Computed values

tetragonal CaC2
functional: MACE-MPA-0 (machine-learned potential)
mean atomic volume: 16.4 Å³ per atom
expt.: CaC2 (P-1): volume 16.32 Å³/atom (diffraction)

defect chalcopyrite CdIn2Te4 (I-4)
functional: DFT (PBEsol)
calculated VBM–CBM gap: 0.78 eV
expt.: band gap 1.26 eV

2H-SiC (P63mc), P = 20 GPa
functional: MEAM (force field)
mean atomic volume: 9.6 Å³ per atom
expt.: SiC (P63mc) at ambient pressure: volume 10.34 Å³/atom (diffraction)

Cr1 S1 (Pbcm)
functional: HSE06 hybrid DFT
maximum on-site magnetic moment: 3.40 μB
μ_0M_s: 0.00 T
lowest energy among non-FM spin configurations, referenced to FM: -31 meV per magnetic atom
expt.: Cr1 S1 (C2/c): ordered moment 3.4 μB (for Cr, 77 K)

H6 Ni2 Ti1 Zr1 (Amm2)
functional: r2SCAN+rVV10
width of the spectral range with hyperbolic behavior: 0.00 eV
CIELAB chroma: 2
L* colour parameter: 73
red–green coordinate a*: 0.00
CIELAB b*: 2
lowest plasma energy Ep over electric-field directions: 3.25 eV

Gd1 Pb1 Pd1 (P-62m)
functional: r2SCAN meta-GGA
D_calc: 11.29 g/cm³
E_hull (compound itself excluded from the hull): -64 meV/atom
cohesive energy per atom: 4.42 eV atom⁻¹
D(EF): 0.40 per eV per atom

Sr2MnGe2O6N (P-421m)
functional: r2SCAN meta-GGA
maximum on-site magnetic moment: 3.11 μB
μ_0M_s: 0.00 T
lowest energy among non-FM spin configurations, referenced to FM: -9 meV per magnetic atom

CdTiGeO5 (Cc)
functional: r2SCAN meta-GGA
mean atomic volume: 12.0 Å³ per atom

LaCuSiSe4 (I-4)
functional: r2SCAN+rVV10
mean atomic volume: 24.4 Å³ per atom

B4 MgSe, (0001) in-plane biaxial strain of +1%
functional: GLLB-SC
calculated VBM–CBM gap: 4.83 eV
expt.: unstrained MgSe (zinc blende, F-43m): band gap 4.05 eV (300 K)

Ag1 Be1 F4 Li1 (I-4)
functional: r2SCAN+rVV10
total magnetic moment per atom: 0.00 Bohr magnetons per atom

Cl3 Mg1 Na1 (R-3)
functional: r2SCAN+rVV10
D_calc: 2.29 g/cm³
E_hull (compound itself excluded from the hull): 5 meV/atom
cohesive energy per atom: 3.57 eV atom⁻¹